First-principles data

Formula  Space group  Case  Method  Remark  Result  lab value
Ba2HgSbBi  Cmc2_1  Ge atom occupying a Sb lattice site (Ge(Sb)), 1 in 6  PET-OMat-S (machine-learned potential)  -  substitution energy 1.2 eV  -
BaTi10S16  P-1  -  r2SCAN  -  mean Bader charge (Ba) 1.61 e; mean Bader charge (Ti) 1.70 e; mean Bader charge (S) -1.16 e  -
LiInS2  I4_1/amd  -  MPB, on r2SCAN with the gap of HSE06  the shortest wavelength that was tried  shortest wavelength at which a waveguide's dispersion is anomalous 742 nm  -
B2 RhGa  Pm-3m  conduction-band electrons  HSE06+SOC  -  Seebeck coefficient at 600 K (doping 1e+18 per cm³) -6 μV/K; Seebeck coefficient at 600 K (doping 1e+19 per cm³) -6 μV/K; Seebeck coefficient at 600 K (doping 1e+20 per cm³) -6 μV/K; Seebeck coefficient at 600 K (doping 1e+21 per cm³) -6 μV/K  -
Sr2Au2BiP  P-6m2  -  r2SCAN+rVV10  -  electrons per atom (filled shells, P 3p) 4.4; band centre from the Fermi level (filled shells, P 3p) -3.26 eV  -
ordered Zr0.75Ti0.25Zn2  R3m  -  r2SCAN  -  mean Bader basin volume (Zr) 16.7 Å³; mean Bader basin volume (Ti) 13.8 Å³; mean Bader basin volume (Zn) 16.2 Å³  -
Lu3Mg2CrS8  R-3m  -  r2SCAN  -  distance to the next valence band of its spin 0.00 eV  -
Ge7SSe5Te  R3m  -  r2SCAN  doubtful: it relaxed to a cell whose proportions differ from the given one's by over 8%; without LO-TO splitting  top optical phonon 256 cm⁻¹  -
AgICl  C2/m  -  r2SCAN+rVV10  -  colour CIELAB (L*) 70; colour CIELAB (a*) 2; colour CIELAB (b*) 13; colour CIELAB (C*) 13  -
WO3  Pbcm  -  r2SCAN  -  energy above hull 7 meV/atom; cohesive energy 6.43 eV/atom; density 6.89 g/cm³; formation energy with spin-orbit coupling -2.291 eV/atom  WO3 (P21/c): cohesive energy = 2439.8 kJ/mol, or 6.3217 eV per atom (atomisation enthalpy at 298 K), density = 7.1369 g/cm³ (specific gravity), formation enthalpy = -842.9 kJ/mol
Cs3KCa2F9  P-3m1  -  r2SCAN  -  plasma frequency 0.45 eV; rms Fermi velocity 0.36 ×10⁵ m/s; resistivity times mean free path 101 ×10⁻¹⁶ Ω m²; lowest plasma frequency 0.40 eV; highest plasma frequency 0.47 eV; resistivity times mean free path along best axis 96.3 ×10⁻¹⁶ Ω m²  -
AgHg2GaS4  I-42m  -1% biaxial strain in the (001) plane  r2SCAN  -  volume 24 Å³ per atom  -